Crystal, Symmetry, System, Functional, Formation energy [eV/atom], experimental value
Mg2AuAg, Fm-3m, started as I4/mmm, RPA@r2SCAN, -0.41, -
neodymium orthoferrite (NdFeO3), -, -, HSE06, -2.69, formation enthalpy = -1362 kJ/mol (298.15 K)
Sr2PdAu4Sn3, P-4m2, -, r2SCAN, -0.57, -
FrLaHgTe3, Cmcm, -, r2SCAN+rVV10, -1.24, -
CaPdSb, Pnma, -, r2SCAN, -1.01, -
Fe2TaGe, Fm-3m, -, SevenNet-0 (machine-learned potential), -0.31, -
ScNi2Al2, P4/nmm, -, r2SCAN, -0.52, -
LiICl4, P21/c, -, r2SCAN+rVV10, -0.91, -